Calculations on orthorhombic Mn3FeSb4 (space group Cmce) with r²SCAN yield a largest site-resolved magnetic moment of 3.81 μ_B, a magnetization of 0.95 T and a Fermi-level spin polarization magnitude of 3 %.

Calculations on LiBa3N (space group P63/mmc) with r2SCAN+rVV10 yield a largest site-resolved magnetic moment of 0.11 μ_B, a magnetization of 0.03 T, a Fermi-level spin polarization magnitude of 19 % and a min(E_non-FM) − EFM of 11 meV per magnetic atom.

Calculations on tetragonal MnSnO4 (space group I41md) with r2SCAN+rVV10 yield a largest site-resolved magnetic moment of 2.46 μ_B, a magnetization of 0.00 T and a min(E_non-FM) − EFM of -17 meV per magnetic atom.

Calculations on monoclinic Rb4RuO5 (space group C2) with HSE06 yield a largest site-resolved magnetic moment of 0.91 μ_B, a magnetization of 0.00 T and a min(E_non-FM) − EFM of -1 meV per magnetic atom.

Calculations on monoclinic MnVF6 (space group P21/c) with r²SCAN yield a largest site-resolved magnetic moment of 3.59 μ_B, a magnetization of 0.68 T, a Fermi-level spin polarization magnitude of 100 % and a min(E_non-FM) − EFM of 6 meV per magnetic atom.

With r²SCAN, we obtain for cubic KRhO3 (space group Pm-3m) a largest site-resolved magnetic moment of 1.03 μ_B, a magnetization of 0.45 T, a Fermi-level spin polarization magnitude of 62 % and a min(E_non-FM) − EFM of 22 meV per magnetic atom.

Calculations on Mn2ZnAs2 (space group Cm) with r²SCAN yield a largest site-resolved magnetic moment of 4.20 μ_B, a magnetization of 0.00 T and a min(E_non-FM) − EFM of -234 meV per magnetic atom.

With r²SCAN, we obtain for tetragonal Ni2CoSi (space group I4/mmm) a largest site-resolved magnetic moment of 1.59 μ_B and a Fermi-level spin polarization magnitude of 10 %.

Experimentally, Fe2AlB2 (orthorhombic Fe2AlB2 type, Cmmm) has a saturation moment per atom of 0.5 μB (powder, SQUID magnetometry). Experimentally, Fe2AlB2 (Cmmm) has an ordered moment of 1.19 μB (powder, for Fe, 2 K, saturation magnetization per Fe atom). Calculations on tetragonal Fe2AlB2 (space group P4/mbm) with r²SCAN yield a largest site-resolved magnetic moment of 1.56 μ_B, a magnetization of 0.79 T and a Fermi-level spin polarization magnitude of 85 %.

With r²SCAN, we obtain for cubic Rb2MgMnF6 (space group Fm-3m) a largest site-resolved magnetic moment of 4.26 μ_B, a magnetization of 0.00 T and a min(E_non-FM) − EFM of -1 meV per magnetic atom.

With r2SCAN+U, we obtain for monoclinic Sr2FeCrO6 (space group C2/m) a largest site-resolved magnetic moment of 3.95 μ_B, a magnetization of 0.41 T and a Fermi-level spin polarization magnitude of 89 %.

Calculations on Pa5SiSb3 (space group P63/mcm) with r2SCAN+rVV10 (remark: the magnetic order is undecided) yield a largest site-resolved magnetic moment of 0.45 μ_B, a magnetization of 0.07 T, a Fermi-level spin polarization magnitude of 13 % and a min(E_non-FM) − EFM of 2.3 meV per magnetic atom.

With PBE, we obtain for Mg2Co3Cu (space group P63/mmc) a largest site-resolved magnetic moment of 1.41 μ_B, a magnetization of 0.56 T, a Fermi-level spin polarization magnitude of 49 % and a min(E_non-FM) − EFM of 6 meV per magnetic atom.

Calculations on GdNiIn2 (space group Cmcm) with r²SCAN yield a largest site-resolved magnetic moment of 7.14 μ_B, a magnetization of 1.03 T, a Fermi-level spin polarization magnitude of 32 % and a min(E_non-FM) − EFM of 15 meV per magnetic atom.

With r2SCAN+rVV10, we obtain for triclinic Gd3NCl6 (space group P-1) (remark: the magnetic order is undecided) a largest site-resolved magnetic moment of 6.86 μ_B, a magnetization of 0.00 T and a min(E_non-FM) − EFM of -3 meV per magnetic atom.

With r²SCAN, we obtain for Chevrel-phase BaMo6S8 a largest site-resolved magnetic moment of 0.17 μ_B, a magnetization of 0.07 T, a Fermi-level spin polarization magnitude of 6 % and a min(E_non-FM) − EFM of 9 meV per magnetic atom.

Calculations on B2 NbRu (space group Pm-3m) with r²SCAN yield a largest site-resolved magnetic moment of 0.43 μ_B, a magnetization of 0.18 T, a Fermi-level spin polarization magnitude of 50 % and a min(E_non-FM) − EFM of 17 meV per magnetic atom.

Experimentally, YFe2 (Fd-3m) has a saturation moment per atom of 1 μB (10 K, saturation magnetisation). Experimentally, YFe2 (MgCu2 type, Fd-3m) has an ordered moment of 1.77 μB (for Fe). With r²SCAN, we obtain for hexagonal YFe2 (space group P63/mmc) a largest site-resolved magnetic moment of 2.66 μ_B, a magnetization of 0.89 T, a Fermi-level spin polarization magnitude of 66 % and a min(E_non-FM) − EFM of 10.6 meV per magnetic atom.

With r2SCAN+U, we obtain for cubic RbAgNiF6 (space group F-43m) a largest site-resolved magnetic moment of 1.48 μ_B and a magnetization of 0.00 T.

Calculations on hexagonal TiCoGe (space group P-62m) with r²SCAN yield a largest site-resolved magnetic moment of 1.17 μ_B, a magnetization of 0.00 T, a Fermi-level spin polarization magnitude of 0.0 % and a min(E_non-FM) − EFM of -81 meV per magnetic atom.

Calculations on trigonal Gd15YO20Se4 (space group P3m1) with r²SCAN (remark: the magnetic order is undecided) yield a largest site-resolved magnetic moment of 6.85 μ_B, a magnetization of 0.13 T and a min(E_non-FM) − EFM of -4 meV per magnetic atom.

Calculations on Mn2NiAu2 (space group I4/mmm) with r²SCAN yield a largest site-resolved magnetic moment of 3.97 μ_B, a magnetization of 0.00 T, a Fermi-level spin polarization magnitude of 0.0 % and a min(E_non-FM) − EFM of -5 meV per magnetic atom.

Calculations on rhombohedral LiMn2ReO6 (space group R3) with r²SCAN yield a largest site-resolved magnetic moment of 3.78 μ_B, a magnetization of 0.00 T and a min(E_non-FM) − EFM of -93 meV per magnetic atom.

Calculations on monoclinic Mn3Fe2O8 (space group C2/m) with r2SCAN+U yield a largest site-resolved magnetic moment of 3.62 μ_B, a magnetization of 0.00 T and a min(E_non-FM) − EFM of -153 meV per magnetic atom.

Calculations on La6TlIn (space group Fm-3m) with r2SCAN+rVV10 yield a largest site-resolved magnetic moment of 0.20 μ_B, a magnetization of 0.08 T and a Fermi-level spin polarization magnitude of 16 %.

With r2SCAN+U, we obtain for triclinic Fe2F5 (space group P-1) a largest site-resolved magnetic moment of 3.99 μ_B, a magnetization of 0.14 T and a min(E_non-FM) − EFM of -58 meV per magnetic atom.

Calculations on Ti5GeTe2 (space group I4/mcm) with r²SCAN yield a largest site-resolved magnetic moment of 0.19 μ_B, a magnetization of 0.08 T, a Fermi-level spin polarization magnitude of 12 % and a min(E_non-FM) − EFM of 3 meV per magnetic atom.

Calculations on monoclinic LiFe3O5 (space group P21) with r²SCAN yield a largest site-resolved magnetic moment of 3.52 μ_B, a magnetization of 0.00 T and a min(E_non-FM) − EFM of -433 meV per magnetic atom.

Calculations on Li2NiF4 (space group I4/mmm) with r2SCAN+U yield a largest site-resolved magnetic moment of 1.73 μ_B, a magnetization of 0.00 T and a min(E_non-FM) − EFM of -53 meV per magnetic atom.

Calculations on tetragonal Cu2ThO4 (space group I41/a) with r²SCAN yield a largest site-resolved magnetic moment of 0.60 μ_B, a magnetization of 0.00 T and a min(E_non-FM) − EFM of -14.3 meV per magnetic atom.

With r²SCAN, we obtain for rhombohedral LiCr2VO6 (space group R3) a largest site-resolved magnetic moment of 2.27 μ_B, a magnetization of 0.00 T and a min(E_non-FM) − EFM of -1 meV per magnetic atom.

Calculations on PaCuPO (space group P4/nmm) with r²SCAN yield a largest site-resolved magnetic moment of 0.62 μ_B, a magnetization of 0.17 T, a Fermi-level spin polarization magnitude of 78 % and a min(E_non-FM) − EFM of 25 meV per magnetic atom.